DFT results

hexagonal CdSi$_4$P$_4$Cl$_2$ (space group P6$_3$mc, no. 186) was studied in r²SCAN+rVV10, where its bulk modulus B$_0$ equals 37 GPa. Within PBEsol, a neutral N vacancy (next to 1 Ge and 2 Hf) in Hf3Ge3N8 (space group R3) (28-atom cell, from the pure elements) is found to have a defect formation energy of 2.79 eV. Within PBE, Mg3UN4 (space group I4/mmm) is found to have an E$_{form}$ of -1.09 eV/atom. Within PET-OMAD-S (machine-learned potential), CrB-type tantalum monoboride is found to have a lowest zone-center optical phonon frequency (negative if imaginary) of 161.9 cm⁻¹. orthorhombic PdW$_2$B$_2$ (space group Immm, no. 71) was studied in r²SCAN, where its calculated electronic band gap equals 0.00 eV. rhombohedral dibarium nitride (space group R-3m, no. 166) was studied in vdW-DF3-opt2, where its V/N equals 33.7 A^3/atom. Measurements on it find a volume of 35.03 Å³/atom (293 K, diffraction). hexagonal Ru$_3$Zr$_3$As$_2$P (space group P-62m, no. 189) was studied in r²SCAN, where its E$_{form}$ equals -1.04 eV/atom. orthorhombic Zr$_2$MnLi$_4$Cl$_{12}$ (space group Cmmm, no. 65) was studied in r²SCAN+rVV10 (remark: the magnetic order is undecided), where its magnetic moment equals 0.26 Bohr magnetons per atom. Within r²SCAN+rVV10 with independent particles and r²SCAN+rVV10's gap, monoclinic dithallium tritelluride (space group C2/c, no. 15) (gap: own, wavelength: 589, thickness: 500) is found to have a high-frequency dielectric constant ε$_∞$ in the independent-particle approximation of 18.94. Within PBE, LaYFe4 (space group F-43m) is found to have a density ρ of 7.43 g/cc, a ΔE vs. competing phases of 80 meV per atom, an E$_{coh}$ per atom of 4.65 eV/atom and an electronic DOS g(E$_F$) of 1.08 per eV per atom. Within rev-vdW-DF2, rhombohedral TaIn$_2$Se$_2$ (space group R3m, no. 160) is found to have a density ρ of 7.70 g/cc and an electronic DOS g(E$_F$) of 0.34 per eV per atom. orthorhombic AuLi$_2$NaS$_2$ (space group Ibam, no. 72) was studied in r²SCAN, where its m$_e$* equals 0.61 m_e. Within PET-OMat-S (machine-learned potential), tetragonal Mo$_3$Nb (space group P4/mmm, no. 123) is found to have an elastic modulus C$_{44}$ of 72.28 GPa, a ν (Hill average) of 0.326, a longitudinal sound speed in the polycrystalline material of 6.033 km s⁻¹, a shear sound speed (polycrystalline) of 3.068 km s⁻¹ and a Debye temperature from elastic constants of 403.4 K. Within HSE06, tetragonal GaMg$_2$NaS$_4$ (space group I-42m, no. 121) is found to have a calculated minimum vertical gap between the valence and conduction bands of 4.18 eV. rhombohedral Mn$_3$GeTe$_4$ (space group R-3m, no. 166) was studied in r²SCAN+rVV10, where its density ρ equals 6.29 g/cc, its ΔE vs. competing phases equals 30 meV per atom and its E$_{coh}$ per atom equals 3.46 eV/atom. The (0001) surface of LaYReRu3 (space group P-3m1) was studied in PBE, where its workfunction equals 2.44 eV. Within PBE, trigonal NiRbIO$_6$ (space group P312, no. 149) is found to have an E$_{form}$ of -0.73 eV/atom. Within PBEsol, CdTe: CdTe with 2 Cl added and 3 Te removed, in charge state +2, structure 61010a is found to have an energy relative to the starting structure of -0.32 eV. Within r²SCAN, rhombohedral TaSc$_4$N$_5$ (space group R-3m, no. 166) is found to have a calculated electronic band gap of 0.00 eV. monoclinic Pr$_2$BC (space group C2/m, no. 12) was studied in r²SCAN+rVV10, where its E$_{form}$ equals -0.38 eV/atom. Within r²SCAN, AlGeTe (space group R-3m) is found to have an electron effective mass for density of states calculations of 0.12 m_e, a smallest principal value of the conduction-band effective mass tensor of 0.07 m_e, a m*$_e$ along the heaviest axis of 0.46 m_e, an energy of the next band above the CBM at the same k-point, relative to the CBM of 1.24 eV, a density of states effective mass of holes m$_{dh}$ of 0.47 m_e and a minimum eigenvalue of the hole effective-mass tensor of 0.14 m_e. Within r²SCAN, NiAs-type SnAu (-1.6% biaxial strain parallel to (11-20)) is found to have a N(E) within ~0.2 eV of E$_F$ of 0.316 states/eV per atom, a mean Fermi speed of 11.87 10⁵ m/s, an intraband plasma frequency ω$_p$ (isotropic average) of 7.492 eV, an orientationally averaged ρλ figure of merit of 11.03 10⁻¹⁶ Ω m², an elastic strain energy of 4.832 meV per atom and a mean in-plane normal stress in the tension-positive convention of -2.192 GPa. monoclinic MnMgPN$_3$ (space group Cc, no. 9) was studied in r²SCAN+rVV10, where its density ρ equals 3.87 g/cc and its E$_{coh}$ per atom equals 4.81 eV/atom. KGa3 (space group I-4m2) was studied in r²SCAN with spin-orbit coupling, where its r2SCAN spin splitting at the valence band maximum equals 1 meV, its CBM spin splitting (r2SCAN) equals 28 meV and its valley splitting Δ$_v$ of the valence band edge at the r²SCAN level equals 0.000 meV. Co2MnAl (space group Fm-3m) was studied in r²SCAN, where its site magnetic moment (max.) equals 2.86 Bohr magnetons, its μ_0M_s equals 1.06 T, its absolute DOS spin polarization at E$_F$ equals 37 % and its ferromagnetic stabilization energy relative to the lowest competing magnetic order equals 40 meV per magnetic atom. In experiments on it, the saturation magnetisation is 0.988 T (bulk). cubic GaB$_3$As$_4$ (space group P-43m, no. 215) was studied in PBE, where its V/N equals 16.6 A^3/atom. Within r²SCAN+rVV10, orthorhombic Pb$_5$Ba$_3$S$_8$ (space group Pmm2, no. 25) is found to have a V/N of 28.8 A^3/atom. Within PBE+D3(BJ), a 2D sheet of monoclinic Bi$_2$Sb$_2$Se$_3$S$_3$ (space group Cm, no. 8) (1-layer) is found to have a cleavage energy of 0.39 J m-2. monoclinic CuSe$_2$Cl (space group P2$_1$/c, no. 14) was studied in r²SCAN+D4, where its V/N equals 23.6 A^3/atom. tetragonal PdLaTe (space group P4/nmm, no. 129) was studied in PBE, where its density ρ equals 7.43 g/cc, its ΔE vs. competing phases equals 234 meV per atom, its E$_{coh}$ per atom equals 4.47 eV/atom and its electronic DOS g(E$_F$) equals 0.31 per eV per atom. Within LDA, InAl3Sb4 (space group P-43m) is found to have a V/N of 29.5 A^3/atom. Within revTPSS, hexagonal close-packed nickel (collinear AFM, moments changing sign from one (0001) plane to the next) is found to have a calculated electronic band gap of 0.00 eV. As measured, Ni (Fm-3m) has a band gap of 0 eV (a metal, no gap).